First-principles data

Task: estimate the r²SCAN+rVV10 result for GeH2At2 (C2/m, monoclinic).
Answer: hole mass (along a) 0.73 m_e and hole mass (along b) 0.73 m_e

Q: What does r²SCAN+rVV10 give for LaAuTe2 (Pbcm, orthorhombic)?
A: The electron mass (along c) is 0.13 m_e, the electron mass (along b) is 0.42 m_e and the electron mass (along a) is 0.67 m_e.

Q: What does r²SCAN+U give for RaMnF5 (P212121, orthorhombic)?
A: The energy above hull is 0.0 meV/atom, the density is 5.93 g/cm³ and the formation energy with spin-orbit coupling is -3.426 eV/atom.

Task: estimate the r²SCAN result for CuHg2InS4 (I-4, tetragonal) (temperature: 300).
Answer: share of the heat-carrying phonons' scattering that is by four-phonon collisions at 300 K by the Boltzmann equation in r2SCAN 36.6 % and free path beyond which half of the heat is carried at 300 K by the Boltzmann equation in r2SCAN 22.3 nm

Q: What does HSE give for HfAl3C2N2 (C2/m, monoclinic) (cell parameters taken from HfMo3C2N2)?
A: The calculated band gap is 0.0 eV.

Task: estimate the LDA result for Cu2ZrTe3 (C2/m) (at 4 GPa).
Answer: density of states within about 0.4 eV of the Fermi level 0.149 states/eV per atom

Task: estimate the r²SCAN result for AuSc7B24O48 (C2, monoclinic).
Answer: bulk modulus 69 GPa

Task: estimate the r²SCAN result for TiPdZnAl (F-43m, cubic).
Answer: electrons per atom (filled shells, Ti 3d) 3.0, band centre from the Fermi level (filled shells, Ti 3d) -2.31 eV, electrons per atom (filled shells, Pd 4d) 9.3, band centre from the Fermi level (filled shells, Pd 4d) -4.36 eV, electrons per atom (filled shells, Zn 3d) 9.9 and band centre from the Fermi level (filled shells, Zn 3d) -8.18 eV

Q: What does r²SCAN give for CuWO3F2 (P21/m, monoclinic)?
A: The net moment is 0.1 μB/atom.

Task: estimate the r²SCAN result for LaMoN3 (Ama2, orthorhombic) (remark: has imaginary modes; without LO-TO splitting).
Answer: top optical phonon 927 cm-1

Q: What does GGA-PBEsol give for L12 Fe3Pt (Pm-3m, cubic) ([110] axis strained uniaxially by +1.5%) (remark: doubtful: the cells may differ in a second way, such as a distortion that only some of them made, so their differences needn't come from the stated change)?
A: The density of states within about 0.2 eV of the Fermi level is 1.105 states/eV per atom.

Task: estimate the r²SCAN+U result for V7Sb3O24 (P1).
Answer: net moment 0.1 μB/atom

Q: What does r²SCAN give for Ca(OH)At (C2/m, monoclinic)?
A: The energy above hull is 0.0 meV/atom, the density is 4.96 g/cm³ and the formation energy with spin-orbit coupling is -1.845 eV/atom.

Q: What does rVV10 give for zirconium(IV) chloride (ZrCl4) (I-42m, tetragonal) (P = 4 GPa) (remark: without LO-TO splitting)?
A: The top optical phonon is 411 cm-1.

Task: estimate the r²SCAN result for α-LiAlSiO4 (R3, rhombohedral).
Answer: electronic permittivity 2.48, ionic permittivity 2.71, refractive index 1.58, birefringence 0.013, reflectance below the gap 0.050 and electronic polarisability 6.20 Å³ per formula unit
Experimentally, it has a refractive index of 1.572 (for visible light polarised in the basal plane). Experimentally, LiAlSiO4 (eucryptite) has a size of the birefringence of 0.014 (at 589 nm).

Task: estimate the r²SCAN+rVV10 result for diphosphorus trisulfide (P2S3) (Pmn21, orthorhombic).
Answer: field gradient Vzz (P) -11.1 ×10²¹ V/m² and field gradient's asymmetry (P) 0.05

Q: What does r²SCAN give for Mn5Fe (C2/m, monoclinic)?
A: The largest spin moment within a sphere is 3.69 μB.

Task: estimate the HSE result for K2CuCr2O8·2H2O (P-1, triclinic).
Answer: calculated band gap 3.8 eV

Q: What does HSE give for Ti3VCrN5 (R3m, rhombohedral) (under biaxial strain of +1% in the (0001) plane) (remark: doubtful: the cell isn't fully relaxed)?
A: The net moment is 0.4 μB/atom.

Task: estimate the r²SCAN result for MgFe6Ge6 (P6/mmm, hexagonal).
Answer: rms displacement at 298 K (Mg, c) 0.106 Å, rms displacement at 298 K (Mg, perpendicular to c) 0.114 Å, rms displacement at 298 K (Fe, c) 0.066 Å, rms displacement at 298 K (Fe, perpendicular to c) 0.068 Å, rms displacement at 298 K (Ge, c) 0.066 Å and rms displacement at 298 K (Ge, perpendicular to c) 0.081 Å

Task: estimate the PBEsol+DMFT at 600 K with a fixed double counting result for Nb3As (P42/n, tetragonal).
Answer: magnetic ions' share of the states at the poorer edge of the gap by DMFT, taken as 0 if there is no gap or a wide band sets it 0.00 %

Q: What does r²SCAN give for HoPtAs (P63/mmc) (remark: 4f moments left out)?
A: The net moment is 0.0 μB/atom.

Task: estimate the r²SCAN+U result for RaCu(AsO4)F (P212121, orthorhombic) (remark: the magnetic order is undecided).
Answer: largest atomic moment 0.75 μB, magnetisation 0.10 T and lead of parallel spins over the best other order 0.0 meV per magnetic atom

Q: What does r²SCAN+rVV10 with HSE06 band edges give for a film of CuAlSe2 (110) [I-42d] on AlP (110) [F-43m]?
A: The valence offset (film less substrate) is 0.32 eV.

Q: What does DD-RSH-CAM give for the In_Zn defect in wurtzite zinc(II) selenide (P63mc, hexagonal) (remark: further charges may be stable)?
A: The transition level above valence band (+1/-1) is 3.00 eV and the transition level below conduction band (+1/-1) is 0.11 eV.

Task: estimate the r²SCAN result for Ca3PI3 (I4132, cubic).
Answer: volume 34 Å³/atom
Experiment gives it a volume of 33.35 Å³/atom (diffraction).

Q: What does r²SCAN give for BaSrMnZn2As2O2 (I4mm, tetragonal)?
A: The shear modulus is 43.0 GPa, the Young's modulus is 107 GPa, the Poisson ratio is 0.25, the density is 5.90 g/cm³, the hydrostatic bulk modulus is 66.4 GPa and the universal anisotropy index is 0.41.

Q: What does r²SCAN give for Na5AmO6 (C2/m, monoclinic) (at T = 300 K)?
A: The frequency below which heat is carried in 100 nm grains (50%) is 86 cm-1 and the frequency below which heat is carried in 100 nm grains (90%) is 526 cm-1.

Task: estimate the GGA-PBEsol result for CaHgO2 (R-3m) (+4.5% uniaxial strain along [11-20]).
Answer: energy relative to the unstrained cell 7.405 meV/atom and uniaxial stress, positive in tension 3.098 GPa

Task: estimate the r²SCAN + SOC result for conduction electrons in double perovskite Sr2YSbO6.
Answer: Seebeck coefficient at 900 K (doping 1e+18 per cm³) -625 μV/K, Seebeck coefficient at 900 K (doping 1e+19 per cm³) -429 μV/K, Seebeck coefficient at 900 K (doping 1e+20 per cm³) -252 μV/K and Seebeck coefficient at 900 K (doping 1e+21 per cm³) -115 μV/K

Task: estimate the r²SCAN+rVV10 result for Na3Ce2ZrSe6 (C2/m).
Answer: energy above hull 38 meV/atom, cohesive energy 4.64 eV/atom and density 4.90 g/cm³

Task: estimate the r²SCAN+rVV10 result for InSb4Te7 (P-3m1, trigonal).
Answer: states at the Fermi level per eV per atom of its element (In 5s) 0.67, states at the Fermi level per eV per atom of its element (In 5p) 0.025, states at the Fermi level per eV per atom of its element (Sb 5s) 0.041, states at the Fermi level per eV per atom of its element (Sb 5p) 0.11, states at the Fermi level per eV per atom of its element (Te 5s) 0.006 and states at the Fermi level per eV per atom of its element (Te 5p) 0.23